DFT results

| Formula | Space group | measured | Theory | Result |
|---|---|---|---|---|
| GaO6TiV | P4_2nm | - | r²SCAN | gallium electric field gradient (V_zz) 2.96 ×10²¹ V/m²; quadrupole asymmetry parameter for gallium 0.47; Ga NQCC (absolute value) 12.2 MHz; highest nuclear quadrupole resonance frequency of gallium 6.33 MHz; titanium electric field gradient (V_zz) -1.32 ×10²¹ V/m²; quadrupole asymmetry parameter for titanium 0.57 |
| La2GaGe3 | Fmmm | - | r²SCAN | gallium electric field gradient (V_zz) 3.03 ×10²¹ V/m²; quadrupole asymmetry parameter for gallium 0.33; Ga NQCC (absolute value) 12.5 MHz; highest nuclear quadrupole resonance frequency of gallium 6.38 MHz |
| Ba2YZn6 | P6/mmm | - | r²SCAN | zinc electric field gradient (V_zz) 6.26 ×10²¹ V/m²; quadrupole asymmetry parameter for zinc 0.11; Zn NQCC (absolute value) 18.5 MHz; highest nuclear quadrupole resonance frequency of zinc 5.52 MHz |
| NiPdZn2 | P4/mmm | - | r²SCAN | nickel electric field gradient (V_zz) 2.81 ×10²¹ V/m²; quadrupole asymmetry parameter for nickel 0.00; Ni NQCC (absolute value) 11.0 MHz; highest nuclear quadrupole resonance frequency of nickel 5.50 MHz; palladium electric field gradient (V_zz) 5.15 ×10²¹ V/m²; quadrupole asymmetry parameter for palladium 0.00 |
| Au5Cu | C2/m | - | r²SCAN | copper electric field gradient (V_zz) 0.81 ×10²¹ V/m²; quadrupole asymmetry parameter for copper 0.88; Cu NQCC (absolute value) 4.29 MHz; highest nuclear quadrupole resonance frequency of copper 2.40 MHz |
| Au6Mg8Sc | R-3 | - | r²SCAN | scandium electric field gradient (V_zz) 5.16 ×10²¹ V/m²; quadrupole asymmetry parameter for scandium 0.00; Sc NQCC (absolute value) 27.4 MHz; highest nuclear quadrupole resonance frequency of scandium 5.88 MHz |
| H8Li2NiSr | P-3m1 | - | r²SCAN | lithium electric field gradient (V_zz) -0.131 ×10²¹ V/m²; quadrupole asymmetry parameter for lithium 0.00; Li NQCC (absolute value) 0.127 MHz; highest nuclear quadrupole resonance frequency of lithium 0.063 MHz; strontium electric field gradient (V_zz) 3.09 ×10²¹ V/m²; quadrupole asymmetry parameter for strontium 0.00 |
| HfTi2B6 | P6/mmm | - | r²SCAN | hafnium electric field gradient (V_zz) 7.79 ×10²¹ V/m²; quadrupole asymmetry parameter for hafnium 0.00; Hf NQCC (absolute value) 635 MHz; highest nuclear quadrupole resonance frequency of hafnium 136 MHz; titanium electric field gradient (V_zz) 2.44 ×10²¹ V/m²; quadrupole asymmetry parameter for titanium 0.00 |
| La2MoO6 | I-42m | - | r²SCAN | lanthanum electric field gradient (V_zz) -17.1 ×10²¹ V/m²; quadrupole asymmetry parameter for lanthanum 0.67; La NQCC (absolute value) 85.1 MHz; highest nuclear quadrupole resonance frequency of lanthanum 17.4 MHz; molybdenum electric field gradient (V_zz) -5.16 ×10²¹ V/m²; quadrupole asymmetry parameter for molybdenum 0.00 |
| CaGe2LaPd | C2/m | - | r²SCAN | calcium electric field gradient (V_zz) -1.08 ×10²¹ V/m²; quadrupole asymmetry parameter for calcium 0.17; Ca NQCC (absolute value) 1.07 MHz; highest nuclear quadrupole resonance frequency of calcium 0.228 MHz; lanthanum electric field gradient (V_zz) -5.08 ×10²¹ V/m²; quadrupole asymmetry parameter for lanthanum 0.75 |
| C2H4F7OSb | P2_1/c | - | r²SCAN+rVV10 | antimony electric field gradient (V_zz) -1.74 ×10²¹ V/m²; quadrupole asymmetry parameter for antimony 0.29; Sb NQCC (absolute value) 22.8 MHz; highest nuclear quadrupole resonance frequency of antimony 6.73 MHz; oxygen electric field gradient (V_zz) 12.2 ×10²¹ V/m²; quadrupole asymmetry parameter for oxygen 0.57 |
| 2H-silver gallate | - | - | r²SCAN | silver electric field gradient (V_zz) -17.7 ×10²¹ V/m²; quadrupole asymmetry parameter for silver 0.00; gallium electric field gradient (V_zz) 3.13 ×10²¹ V/m²; quadrupole asymmetry parameter for gallium 0.00; Ga NQCC (absolute value) 12.9 MHz; highest nuclear quadrupole resonance frequency of gallium 6.46 MHz |
| GePt5 | P-1 | - | r²SCAN | germanium electric field gradient (V_zz) 8.82 ×10²¹ V/m²; quadrupole asymmetry parameter for germanium 0.75; Ge NQCC (absolute value) 41.8 MHz; highest nuclear quadrupole resonance frequency of germanium 6.63 MHz |
| ordered W0.75Mo0.25TeSe | P-6m2 | - | r²SCAN+rVV10 | molybdenum electric field gradient (V_zz) -8.58 ×10²¹ V/m²; quadrupole asymmetry parameter for molybdenum 0.00; Mo NQCC (absolute value) 4.56 MHz; highest nuclear quadrupole resonance frequency of molybdenum 1.37 MHz |
| CuMnRh2 | P4/mmm | - | r²SCAN | copper electric field gradient (V_zz) -0.94 ×10²¹ V/m²; quadrupole asymmetry parameter for copper 0.00; Cu NQCC (absolute value) 5.02 MHz; highest nuclear quadrupole resonance frequency of copper 2.51 MHz |
| PuRb2S4Y | P2/m | - | r²SCAN+rVV10 | yttrium electric field gradient (V_zz) 2.46 ×10²¹ V/m²; quadrupole asymmetry parameter for yttrium 0.05 |
| C8H7NO6 | P2_1/m | - | r²SCAN+rVV10 | nitrogen electric field gradient (V_zz) 1.98 ×10²¹ V/m²; quadrupole asymmetry parameter for nitrogen 0.70; N NQCC (absolute value) 0.978 MHz; highest nuclear quadrupole resonance frequency of nitrogen 0.905 MHz |
| Ga2MgPd3 | P4/mmm | - | r²SCAN | magnesium electric field gradient (V_zz) -0.10 ×10²¹ V/m²; quadrupole asymmetry parameter for magnesium 0.00; Mg NQCC (absolute value) 0.459 MHz; highest nuclear quadrupole resonance frequency of magnesium 0.138 MHz; gallium electric field gradient (V_zz) -0.63 ×10²¹ V/m²; quadrupole asymmetry parameter for gallium 0.00 |
| P2Pt6Sr | Pa-3 | - | r²SCAN | strontium electric field gradient (V_zz) -2.64 ×10²¹ V/m²; quadrupole asymmetry parameter for strontium 0.00; Sr NQCC (absolute value) 19.4 MHz; highest nuclear quadrupole resonance frequency of strontium 3.24 MHz; phosphorus electric field gradient (V_zz) -1.68 ×10²¹ V/m²; quadrupole asymmetry parameter for phosphorus 0.00 |
| lanthanum(III) fluoride (LaF3) | P6_3cm | LaF3 (P-3c1): field gradient asymmetry 0.82 (for La, by nuclear magnetic resonance, on a powder), quadrupole coupling 15.9 MHz (for La, for ¹³⁹La, by nuclear magnetic resonance, on a powder) | r²SCAN | lanthanum electric field gradient (V_zz) 4.25 ×10²¹ V/m²; quadrupole asymmetry parameter for lanthanum 0.91; La NQCC (absolute value) 21.2 MHz; highest nuclear quadrupole resonance frequency of lanthanum 4.13 MHz |
| I3IrTe6 | R-3c | - | r²SCAN+rVV10 | tellurium electric field gradient (V_zz) 51.5 ×10²¹ V/m²; quadrupole asymmetry parameter for tellurium 0.59; iodine electric field gradient (V_zz) -37.3 ×10²¹ V/m²; quadrupole asymmetry parameter for iodine 0.22; I NQCC (absolute value) 621 MHz; highest nuclear quadrupole resonance frequency of iodine 184 MHz |
| AlIrO6Pd | P-31c | - | r²SCAN | aluminum electric field gradient (V_zz) 0.16 ×10²¹ V/m²; quadrupole asymmetry parameter for aluminum 0.00; Al NQCC (absolute value) 0.569 MHz; highest nuclear quadrupole resonance frequency of aluminum 0.171 MHz; oxygen electric field gradient (V_zz) 10.6 ×10²¹ V/m²; quadrupole asymmetry parameter for oxygen 0.79 |
| CuEuS3Sm | Pnma | - | r²SCAN | europium electric field gradient (V_zz) -3.49 ×10²¹ V/m²; quadrupole asymmetry parameter for europium 0.34; Eu NQCC (absolute value) 76.3 MHz; highest nuclear quadrupole resonance frequency of europium 22.4 MHz; copper electric field gradient (V_zz) -0.98 ×10²¹ V/m²; quadrupole asymmetry parameter for copper 0.08 |
| BaIrO4 | P-1 | - | r²SCAN | barium electric field gradient (V_zz) 8.91 ×10²¹ V/m²; quadrupole asymmetry parameter for barium 0.07; Ba NQCC (absolute value) 50.8 MHz; highest nuclear quadrupole resonance frequency of barium 25.4 MHz |